Simulation summary

compound; space group; case; functional; remark; result; expt.
(CNCl)3(CCl4); R3; -; r2SCAN+rVV10; -; E_form 0.12 eV per atom; -
K2PdC2; P-3m1; -; PET-OMat-S (machine-learned potential); -; atomic volume 24.7 Å3/atom; -
aluminum nitride (AlN); -; -; MEAM (force field); -; atomic volume 10.4 Å3/atom; volume 10.43 Å³/atom (diffraction)
RhPtTi2; P4/mmm; -; PBEsol; -; calculated E_g 0.00 eV; -
sodium oxide (Na2O); Fm-3m; -2% strain applied along the [001] axis; PBEsol; -; atomic volume 14.0 Å3/atom; unstrained Na2O (Fm-3m): volume 14.25 Å³/atom (diffraction)
BiF4; Cmce; -; r2SCAN+rVV10, for the best-conducting or the mean polarisation; -; "interband onset energy (interband ε₂ = 1, best-conducting or average polarisation) 1.75 eV; energy ħω_pl of the lowest plasma resonance (highest-conductivity or mean polarisation) 1.62 eV"; -
TaZn2; P63/mmc; -; r²SCAN; -; atomic volume 14.6 Å3/atom; -
Co6Fe3Si3O16; C2; -; r²SCAN; -; atomic volume 9.8 Å3/atom; -
crystal of GaAs with zinc doping of 10^16.4 per cm³, thermally annealed at 400 °C following 675 °C growth at anion share 0.38 under hydrogen at 10^−1 bar; -; -; VASP (PBEsol with hybrid band edges); -; "decimal logarithm of the hole number density per cubic centimetre 16.39; log₁₀ of the solute saturation concentration in cm⁻³ 19.44; dopant supersaturation -1.14 eV"; -
lithium nitride hydride (Li4NH); I41/a; (001) slab, t_film = 7.4 Å; r²SCAN; -; slab thickness between the outermost nuclei 6.621 Å; -
RbYMnTe3; Cmcm; -; r2SCAN linear response, Monte Carlo; -; T_N (linear response) 93 K; -
Pd2CuAl3; P-3m1; -; r²SCAN; -; "solar absorptance of a flat surface 33 %; −ε_1/ε_2 at 633 nm 0.11; optical reflectivity at a wavelength of 633 nm 43 %; luminous transmittance in daylight (10 nm film) 36 %; reflectance difference between polarizations at 633 nm 6 points; mean imaginary relative permittivity ε″ due to interband transitions in the 800–2500 nm range 22.6"; -
indium phosphide (InP); -; -; PBE+D3; -; calculated E_g 0.49 eV; band gap 1.34 eV (298 K)
Mg5As3H; P-43m; -; r2SCAN+rVV10; -; net spin moment 0.00 Bohr magnetons per atom; -
MgAgAs-type ScAuSn; -; -; r²SCAN; -; calculated E_g 0.23 eV; -
SrRhSn; P4/nmm; -; r²SCAN; -; "ρ 6.62 g/cm3; cohesive energy E_c 4.18 eV per atom; D(E_F) 0.73 per eV per atom"; -
Na2BaO; P4/nmm; -; r2SCAN+rVV10; -; net spin moment 0.00 Bohr magnetons per atom; -
AuCd; P63/mmc; -; RPBE; -; lowest zone-centre optic mode frequency (negative when imaginary) 78.70 cm⁻¹; -
CuN2I; Pmn21; -; r²SCAN; the crystal is unstable; energy released on O2 uptake 3.47 eV per molecule; -
zinc-blende cadmium selenide; -; -; vdW-DF-C09; -; E_form -0.53 eV per atom; CdSe (P63mc): formation enthalpy -32.6 kcal/mol (300 K)
Rb2HgO2; I4/mmm; -; r²SCAN; -; E_form -1.16 eV per atom; -
Ca4S3O; Pm-3m; -; PBEsol; -; B_0 67 GPa; -
LuBeAlC2; P3m1; -; r2SCAN+rVV10; -; "ρ 7.08 g/cm3; cohesive energy E_c 6.05 eV per atom"; -
YAu2Si2; I4/mmm; -; r²SCAN; -; "maximum phonon frequency ω_max at the Gamma point (no NAC) 481 cm⁻¹; lowest optic-mode frequency ω_opt,min 48 cm⁻¹; ν(Y) for oscillation in unison with its own images 108 cm⁻¹"; -